Within r²SCAN+rVV10, Cu6 P5 Sr2 [I4/mmm] is found to have a density of 5.82 g/cm³, an energy above competing phases of 9 meV/atom, a cohesive energy of 4.11 eV/atom and a states at Fermi level of 0.19 per eV per atom.
Ag1 Hg3 I1 Te3 [Cm] was studied in DFT (r2SCAN), where its volume equals 35.8 Å³ per atom.
Se3 Sn1 Zr1 [Pnma] was studied in r²SCAN+rVV10, where its density equals 5.47 g/cm³, its energy above competing phases equals -2 meV/atom and its cohesive energy equals 4.65 eV/atom.
Within DFT (PBE), the neutral hafnium vacancy (V_Hf) (site 3 of 3) in ordered Hf₀.₅Zr₀.₅N [Pm] (24-atom cell) is found to have a density of states within about 0.4 eV of the Fermi level of 0.264 states/eV per atom.
Within PET-OMAD-S (machine-learned potential), rock-salt CsBr [Fm-3m] is found to have a shear modulus (Hill average) of 5.51 GPa, a Young's modulus (Hill average) of 14.36 GPa, an elastic constant C11 of 28.60 GPa, an elastic constant C12 of 3.80 GPa, an elastic constant C44 of 2.98 GPa and a highest zone-centre vibration of the computed cell of 73.07 cm⁻¹. Experimentally, CsBr (Pm-3m) has a Young's modulus of 22 GPa. Experimentally, CsBr (cubic, Pm-3m) has a shear modulus of 8.8 GPa (293 K, polycrystal average from single-crystal data).
Within r²SCAN+rVV10, O4 U1 Zn1 [Imma] (remark: without LO-TO splitting) is found to have a highest zone-center phonon frequency of 739 cm⁻¹.
LiLa2RhO6 [P21/c] was studied in DFT (r2SCAN), where its largest atomic moment equals 0.90 μB, its magnetisation equals 0.19 T, its size of the spin polarisation at Fermi level equals 100 % and its lead of parallel spins over the best other order equals 7 meV per magnetic atom.
Bi1 Ge1 Sb1 Te4 [I4̄m2] was studied in PET-OMAD-S (machine-learned potential), where its lowest optical phonon at the zone centre (negative if imaginary) equals -91.66 cm⁻¹.
Within DFT (r2SCAN), Ge1 Ni2 Pt1 [I4/mcm] is found to have a formation energy of -0.28 eV per atom.
As1 B2 Sb1 [R3m] (+0.75% uniaxial strain along [0001]) was studied in RPBE, where its mean electron effective mass equals 0.31 electron masses.
Ge4 O14 Pb3 Ti1 Zn1 [C2] was studied in DFT (r2SCAN), where its formation energy equals -1.87 eV per atom.
Within r²SCANh, VO₂(M1) is found to have a volume of 9.8 Å³ per atom. Experimentally, VO2 (P21/c) has a volume of 9.84 Å³/atom (diffraction).
Within PET-MAD-S 1.6+D3(BJ) (machine-learned potential), a sheet of BiSbSeTe2 [R3m] (3 layers) is found to have a cleavage energy of 0.36 J/m².
Within r²SCAN+rVV10, alpha-LiAlH₄ is found to have a density of 0.96 g/cm³, an energy above competing phases of 36 meV/atom and a cohesive energy of 2.65 eV/atom. Experiment gives it a density of 0.917 g/cm³ (relative density) and a cohesive energy of 1472.7 kJ/mol, or 2.5439 eV per atom (298.15 K, atomisation enthalpy at 298 K).
TiTa2C3 [P-3m1] was studied in DFT (PBEsol), where its resistivity from phonons at 300 K (in the basal plane) equals 15.82 μΩ cm, its resistivity from phonons at 300 K (along c) equals 14.92 μΩ cm, its electron-phonon coupling constant λ equals 0.576 and its electrons' mean free path at 300 K equals 5.796 nm.
Nb1 Ru2 Tb1 [Fm3̄m] (temperature: 300, doping: 20) was studied in DFT (r2SCAN) (remark: 4f levels left out), where its theoretical band gap with spin-orbit coupling, negative for an overlap equals -0.34 eV.